Calculated properties

rhombohedral Ag3AuSe2 in R32, no. 155 / r2SCAN+SOC / energy of formation: -0.11 eV/atom; vs lab value: Ag3AuSe2 (I4132): formation enthalpy -77 kJ/mol (at 298 K, by galvanic cell measurements)